Simulation summary

CuIn₃P₂S₂ (space group P4̄m2) was studied in r²SCAN, where its per-atom electron population of the occupied Cu(3d) states equals 9.8, its barycentre of the filled part of the Cu 3d band referenced to the valence band edge Ev equals -1.45 eV, its per-atom electron population of the occupied In(5s) states equals 1.0, its barycentre of the filled part of the In 5s band referenced to the valence band edge Ev equals -6.79 eV, its per-atom electron population of the occupied In(5p) states equals 1.6 and its per-atom electron population of the occupied P(3p) states equals 3.9.
LaMn₂SiC (space group Cmcm) was studied in r²SCAN, where its La 5d projected DOS at the Fermi level (states/eV per La atom) equals 0.31, its La 4f projected DOS at the Fermi level (states/eV per La atom) equals 0.055, its Mn 3d projected DOS at the Fermi level (states/eV per Mn atom) equals 0.55, its Si 3p projected DOS at the Fermi level (states/eV per Si atom) equals 0.20 and its C 2p projected DOS at the Fermi level (states/eV per C atom) equals 0.20.
KMo₃S₃ (space group P6₃/m) was studied in r²SCAN, where its unscreened Drude plasma energy equals 1.83 eV, its lowest bare plasma energy over all polarisations equals 0.03 eV, its lowest-energy plasmon equals 0.84 eV, its interband absorption onset energy equals 2.08 eV, its above-plasmon transparency window width equals 1.23 eV and its total solar absorptance of an opaque surface equals 65 %.
Li₂SrI₄ (space group C2/m) was studied in WC, where its mean atomic volume equals 37.8 Å³ per atom.
Within r²SCAN with HSE06 band edges, S vacancy in MgZnS2 (space group Pmc21) (site 2a at 0 0.17 0.39, in the growth that favours it most) is found to have a formation energy with the Fermi level at midgap of 2.01 eV.
Iridium-193 Mössbauer spectra of SrCaIrAl (space group R3m) was studied in r²SCAN+rVV10, where its isomer shift (IS) at the Ir site relative to Ir metal equals 1.74 mm/s.
HfTiS2Se2 (space group P-3m1) (+1% biaxial strain in the (0001) plane, other dimensions held) was studied in r²SCAN+rVV10, where its average DOS within approximately ±0.2 eV of the Fermi level equals 0.211 states/eV per atom.
Electrons in TlAlSe2 (space group I4/mcm) was studied in r²SCAN + spin-orbit coupling (remark: The undoped crystal's own electrons and holes change the coefficient by 10 μV/K or more up to 10¹⁸ per cm³ at 900 K, and the second set's often at heavier doping and lower temperature too. Those values hang on the gap, and on giving electrons and holes the same relaxation time. r2SCAN usually makes a gap too narrow. HSE06 gives these bands a gap of 0.79 eV), where its thermoelectric power at 600 K and a carrier density of 1e+18 cm⁻³ equals -442 μV/K, its thermoelectric power at 600 K and a carrier density of 1e+19 cm⁻³ equals -255 μV/K and its thermoelectric power at 600 K and a carrier density of 1e+20 cm⁻³ equals -105 μV/K.
Within r²SCAN+rVV10, Rb₂AgVSe₄ (space group Fddd) is found to have a shortest V–Se distance of 2.30 Å, a shortest Ag–Se distance of 2.60 Å and a shortest Rb–Se distance of 3.43 Å.
When Sr3V2O8 (R-3m) is measured, the volume is 14.10 Å³/atom (diffraction). Sr3V2O8 (space group R-3) (no spin) was studied in r²SCAN+rVV10, where its mean atomic volume equals 13.9 Å³ per atom.
Within r²SCAN+rVV10, RbNa2LiI4 (space group Cmcm) is found to have a mean atoms-in-molecules (AIM) charge on Rb of 0.83 e, a mean atoms-in-molecules (AIM) charge on Na of 0.87 e, a mean atoms-in-molecules (AIM) charge on Li of 0.89 e and a mean atoms-in-molecules (AIM) charge on I of -0.86 e.
half-Heusler TiPtGe (space group F4̄3m) (+2.4% [001]/[110] shear strain) was studied in SCAN+rVV10 (remark: doubtful), where its conduction-band effective mass equals 0.58 m0.